Calculations on WTaN (space group P3m1) with PBEsol yield a lowest q = 0 optical phonon frequency ν_opt (minus sign if imaginary) of 84.01 cm^-1, a phonon-induced electrical resistivity parallel to the basal plane at 300 K of 40.87 μΩ cm, a phonon-limited resistivity along the c axis at 300 K of 27.99 μΩ cm, an electron-phonon coupling strength λ of 1.653 and an electron mean free path at 300 K of 1.982 nm.

With PBEsol, we obtain for Ruddlesden-Popper TiSr2O4 (-0.5% [001] uniaxial strain) a lowest q = 0 optical phonon frequency ν_opt (minus sign if imaginary) of 114.2 cm^-1, a Tr(κ_L)/3 at 300 K of 5.416 W/(m·K), a κ_L (⊥ c, 300 K) of 5.698 W/(m·K), a κ_L,c(300 K) of 4.853 W/(m·K) and a lattice thermal conductivity (κ_xx + κ_yy + κ_zz)/3 at 300 K with one isotope per element of 5.434 W/(m·K). When TiSr2O4 (I4/mmm) is measured, the thermal conductivity is 2.9 W/(m K) (film, 200 nm, along c, 295 K, time-domain thermoreflectance).

Calculations on ordered AlP0.25As0.75 (space group I-42m) with PBE yield a lowest q = 0 optical phonon frequency ν_opt (minus sign if imaginary) of 106.6 cm^-1.

Calculations on CaC2-type LaC2 (at a pressure of 8 GPa) with PBEsol yield a lowest q = 0 optical phonon frequency ν_opt (minus sign if imaginary) of 324.1 cm^-1.

Calculations on baddeleyite (ZrO2) with SevenNet-0 (machine-learned potential) yield a lowest q = 0 optical phonon frequency ν_opt (minus sign if imaginary) of 105.7 cm^-1.

With PBEsol, we obtain for KNO3 (space group R3m) a lowest q = 0 optical phonon frequency ν_opt (minus sign if imaginary) of 95.84 cm^-1.

With PBE+D4, we obtain for B2AsSb (space group P-4m2) (biaxial ε_∥ = +3.6%, (001) plane) a lowest q = 0 optical phonon frequency ν_opt (minus sign if imaginary) of 154.8 cm^-1.

Calculations on Ta2CuAl5 (space group P4/mmm) with EAM (force field) yield a lowest q = 0 optical phonon frequency ν_opt (minus sign if imaginary) of 61.98 cm^-1.

With PBEsol, we obtain for fluorite-type Ga2Au (at a pressure of 2.5 GPa) a lowest q = 0 optical phonon frequency ν_opt (minus sign if imaginary) of 150.6 cm^-1, an electron-phonon coupling strength λ of 0.492 and an electron mean free path at 300 K of 12.34 nm. When Ga2Au (fluorite, Fm-3m) at ambient pressure is measured, the electron–phonon coupling constant is 0.442 (single crystal, by McMillan's formula, from measured Tc, assuming mu* = 0.1).

Calculations on zinc-blende ZnS (biaxial ε_∥ = -1.5%, (001) plane) with PBEsol yield a lowest q = 0 optical phonon frequency ν_opt (minus sign if imaginary) of 284.8 cm^-1, a Tr(κ_L)/3 at 300 K of 46.02 W/(m·K), a κ_L (⊥ c, 300 K) of 45.06 W/(m·K), a κ_L,c(300 K) of 47.93 W/(m·K) and a lattice thermal conductivity (κ_xx + κ_yy + κ_zz)/3 at 300 K with one isotope per element of 54.05 W/(m·K). In the lab, ZnS (cubic, F-43m) shows a thermal conductivity of 27 W/(m K) (single crystal, undoped). In the lab, unstrained ZnS (cubic, F-43m) shows a thermal conductivity of 0.27 W/(cm K) (300 K).

With r2SCAN, we obtain for ordered Zr0.25Hf0.75N (space group Pm-3m) a lowest q = 0 optical phonon frequency ν_opt (minus sign if imaginary) of 145.4 cm^-1, an electron-phonon coupling strength λ of 0.917 and an electron mean free path at 300 K of 4.464 nm.

Calculations on galena (PbS) (space group Fm-3m) (+2.4% biaxial strain in the (001) plane) with PBEsol yield a lowest q = 0 optical phonon frequency ν_opt (minus sign if imaginary) of -34.46 cm^-1.

With PBEsol, we obtain for alpha-quartz SiO2 (at a pressure of 8 GPa) a lowest q = 0 optical phonon frequency ν_opt (minus sign if imaginary) of 146.6 cm^-1, a Tr(κ_L)/3 at 300 K of 12.44 W/(m·K), a κ_L,c(300 K) of 20.55 W/(m·K) and a lattice thermal conductivity (κ_xx + κ_yy + κ_zz)/3 at 300 K with one isotope per element of 12.49 W/(m·K). Experiment gives SiO2 (quartz, P3121) at ambient pressure a thermal conductivity of 8.8 W/(m K) (283 K) and a thermal conductivity of 12 W/(m K) (along c, 323 K).

With PBEsol, we obtain for AlBNSb (space group Pmm2) a lowest q = 0 optical phonon frequency ν_opt (minus sign if imaginary) of 124.8 cm^-1.

Calculations on AgRu3 (space group P4/mmm) with PBEsol yield a lowest q = 0 optical phonon frequency ν_opt (minus sign if imaginary) of 112.7 cm^-1.

With PBEsol, we obtain for ordered Ga0.5Sc0.5N (space group R-3m) a lowest q = 0 optical phonon frequency ν_opt (minus sign if imaginary) of 109.4 cm^-1, a Tr(κ_L)/3 at 300 K of 4.678 W/(m·K), a κ_L (⊥ c, 300 K) of 5.598 W/(m·K), a κ_L,c(300 K) of 2.839 W/(m·K) and a lattice thermal conductivity (κ_xx + κ_yy + κ_zz)/3 at 300 K with one isotope per element of 4.686 W/(m·K).

With PBEsol, we obtain for MgGeO2 (space group R-3m) a lowest q = 0 optical phonon frequency ν_opt (minus sign if imaginary) of -100.6 cm^-1.

With PET-OMat-S (machine-learned potential), we obtain for rock-salt ZrN (space group Fm-3m) (-2.25% biaxial strain in the (001) plane) a lowest q = 0 optical phonon frequency ν_opt (minus sign if imaginary) of 437.9 cm^-1.

With PBEsol, we obtain for Al2NiRh (space group P4/mmm) a lowest q = 0 optical phonon frequency ν_opt (minus sign if imaginary) of 154.2 cm^-1, a phonon-induced electrical resistivity parallel to the basal plane at 300 K of 9.288 μΩ cm, a phonon-limited resistivity along the c axis at 300 K of 11.32 μΩ cm, an electron-phonon coupling strength λ of 0.265 and an electron mean free path at 300 K of 17.81 nm.

Calculations on marcasite-type FeSe2 (at a pressure of 4 GPa) with PBEsol yield a lowest q = 0 optical phonon frequency ν_opt (minus sign if imaginary) of 151.8 cm^-1, a Tr(κ_L)/3 at 300 K of 35.99 W/(m·K) and a lattice thermal conductivity (κ_xx + κ_yy + κ_zz)/3 at 300 K with one isotope per element of 42.90 W/(m·K). Measurements on FeSe2 (Pnnm) at ambient pressure find a thermal conductivity of 7.96 W/(m K) (polycrystal, 99.7% dense, 300 K, less the electrons' part, laser flash).

Calculations on ordered In0.25Ga0.25Al0.5N (space group I-4) with PBEsol yield a lowest q = 0 optical phonon frequency ν_opt (minus sign if imaginary) of 175.2 cm^-1, a Tr(κ_L)/3 at 300 K of 58.76 W/(m·K), a κ_L (⊥ c, 300 K) of 60.45 W/(m·K) and a lattice thermal conductivity (κ_xx + κ_yy + κ_zz)/3 at 300 K with one isotope per element of 60.01 W/(m·K).

Calculations on BeLiAs (space group P4/nmm) with PBEsol (remark: doubtful) yield a lowest q = 0 optical phonon frequency ν_opt (minus sign if imaginary) of 113.3 cm^-1 and a linear expansion coefficient α_∥c at 300 K of 22.32 ×10⁻⁶ K⁻¹.

Calculations on ordered Ta0.75Nb0.25C (space group Cmmm) with PBEsol yield a lowest q = 0 optical phonon frequency ν_opt (minus sign if imaginary) of 90.86 cm^-1, an electron-phonon coupling strength λ of 0.768 and an electron mean free path at 300 K of 4.473 nm.

Calculations on hexagonal TiB2 (uniaxially strained by +2.4% along [1-100], zero transverse strain) with r2SCAN yield a lowest q = 0 optical phonon frequency ν_opt (minus sign if imaginary) of 492.2 cm^-1, an electron-phonon coupling strength λ of 0.124 and an electron mean free path at 300 K of 36.19 nm.